DFT results

Q: What does HSE06 give for K3HoAc2Se6 (C2/m) (remark: 4f levels left out)?
A: The calculated least direct gap is 3.35 eV, the calculated band gap with spin-orbit coupling is 2.95 eV and the calculated least direct gap with spin-orbit coupling is 3.30 eV.

Task: estimate the r2SCAN+U result for Ag<sub>2</sub>CrF<sub>5</sub> (Immm, orthorhombic).
Answer: bulk modulus 70 GPa

Task: estimate the r2SCAN+rVV10 result for GeS<sub>2</sub> (R-3m, rhombohedral).
Answer: shear modulus 27 GPa and Young's modulus 67 GPa
In the lab, GeS2 (amorphous) shows a shear modulus of 6.06 GPa (glass, listed for glass transition range) and a Young's modulus of 20 GPa.

Q: What does r2SCAN+rVV10 give for Ag2MnGaSe4 (I-4)?
A: The elastic constant (C11) is 67.1 GPa, the elastic constant (C12) is 57.5 GPa, the elastic constant (C13) is 53.4 GPa, the elastic constant (C33) is 64.6 GPa, the elastic constant (C44) is 12.5 GPa and the elastic constant (C66) is 17.7 GPa.

Q: What does r²SCAN give for YRhH<sub>6</sub> (R-3m, rhombohedral)?
A: The volume is 8.4 Å³ per atom.

Task: estimate the r2SCAN+SOC result for CuAlSnSe<sub>4</sub> (I-4, tetragonal) (remark: The undoped crystal's own electrons and holes change the coefficient by 10 μV/K or more up to 10¹⁸ per cm³ at 900 K, and the second set's often at heavier doping and lower temperature too. Those values hang on the gap, and on giving electrons and holes the same relaxation time. r2SCAN usually makes a gap too narrow. HSE06 gives these bands a gap of 1.52 eV).
Answer: undoped conductivity over relaxation time (a, 600 K) 0.00092 ×10¹⁸ per Ω m s, undoped conductivity over relaxation time (a, 900 K) 0.035 ×10¹⁸ per Ω m s, undoped conductivity over relaxation time (c, 600 K) 0.00062 ×10¹⁸ per Ω m s and undoped conductivity over relaxation time (c, 900 K) 0.021 ×10¹⁸ per Ω m s

Task: estimate the PET-MAD-S 1.6+D3(BJ) (machine-learned potential) result for ScSn<sub>2</sub>TaO<sub>6</sub> (Amm2, orthorhombic).
Answer: volume 13.7 Å³ per atom

Task: estimate the r²SCAN result for Sr<sub>6</sub>Cu<sub>3</sub>N<sub>5</sub> (P4<sub>2</sub>mc, tetragonal).
Answer: bulk over shear modulus 2.22, longitudinal sound speed 4.74 km/s, transverse sound speed 2.51 km/s, mean sound speed 2.81 km/s, Debye temperature 310 K and minimum lattice thermal conductivity 0.75 W/(m K)

Q: What does DD-RSH-CAM give for pyrochlore-type Sc<sub>2</sub>Si<sub>2</sub>O<sub>7</sub>?
A: The calculated band gap is 7.25 eV.

Q: What does r²SCAN give for HfTi<sub>3</sub>N<sub>2</sub> (P-3m1, trigonal)?
A: The reflectance (450 nm) is 44 %, the reflectance (550 nm) is 48 %, the reflectance (633 nm) is 49 % and the reflectance (650 nm) is 49 %.

Task: estimate the PET-OMAD-S (machine-learned potential) result for In<sub>2</sub>S<sub>2</sub>Se (Imm2, orthorhombic) (remark: without LO-TO splitting).
Answer: top optical phonon 294 cm⁻¹

Task: estimate the r²SCAN result for HfPd3 (Pm-3m).
Answer: volume 15.8 Å³ per atom
In experiments on HfPd3 (P63/mmc), the volume is 15.57 Å³/atom (diffraction).

Task: estimate the PET-MAD-S 1.6 (machine-learned potential) result for MgPbCdSnTe<sub>4</sub> (P2/m, monoclinic).
Answer: energy of formation -0.54 eV per atom

Q: What does Boltzmann equation in r2SCAN give for BiCdO<sub>3</sub> (R3, rhombohedral)?
A: The share of the lattice thermal conductivity that is tunnelling between modes at 300 K by the Boltzmann equation in r2SCAN is 13.90 %, the ratio of the best direction's lattice thermal conductivity to the worst's at 300 K by the Boltzmann equation in r2SCAN is 1.36, the lattice thermal conductivity in its worst direction at 300 K by the Boltzmann equation in r2SCAN is 2.27 W/(m K), the mean width of the phonons, as a share of their frequency, at 300 K by the Boltzmann equation in r2SCAN is 4.76 % and the mean lattice thermal conductivity at 300 K by the Boltzmann equation in r2SCAN is 2.82 W/(m K).

Q: What does r2SCAN+rVV10 and PBEsol+U give for Mg<sub>5</sub>MnSb<sub>4</sub> (P3m1, trigonal)?
A: The largest longitudinal e is 0.15 C/m², the largest longitudinal d is 4.1 pC/N, the largest shear d is 7.4 pC/N, the size of hydrostatic d is 0.5 pC/N, the largest longitudinal g is 17.6 mV m/N and the largest thickness coupling k2 is 0.1 %.

Task: estimate the HSE06 result for Ta<sub>Te</sub> in a sheet of TeSe<sub>2</sub> (substitution level 1/16).
Answer: work function 5.09 eV